Simulation summary

HSE gives O3-lithium cobalt oxide a bulk modulus in HSE06 of 167 GPa, a shear modulus in HSE06 of 104 GPa and a Young's modulus in HSE06 of 258 GPa. In experiments on it, the bulk modulus is 149.2 GPa, the shear modulus is 80 GPa (pulse-echo ultrasound) and the Young's modulus is 198 GPa (pulse-echo ultrasound).
HSE06+D3 gives Mg3SbAs (P3m1) a bulk modulus in HSE06 of 58 GPa, a shear modulus in HSE06 of 24 GPa, a Young's modulus in HSE06 of 63 GPa, a ratio of bulk to shear modulus of 2.42 and a shear modulus of the softest plane and direction of 12.7 GPa.
HSE gives WC-type VN (P-6m2) a bulk modulus in HSE06 of 387 GPa, a shear modulus in HSE06 of 305 GPa and a Young's modulus in HSE06 of 725 GPa. When VN (Fm-3m) is measured, the bulk modulus is 268 GPa (single crystal, film, Voigt-Reuss-Hill average of measured single-crystal elastic constants). When VN (NaCl type, Fm-3m) is measured, the shear modulus is 142 GPa and the Young's modulus is 357 GPa.
HSE gives CaLaCrMoO6 (Pc, #7) a bulk modulus in HSE06 of 189.6 GPa, a shear modulus in HSE06 of 84 GPa and a Young's modulus in HSE06 of 220 GPa.
HSE gives KAsTeO6 (P312, #149) a bulk modulus in HSE06 of 66 GPa, a shear modulus in HSE06 of 34 GPa and a Young's modulus in HSE06 of 87 GPa.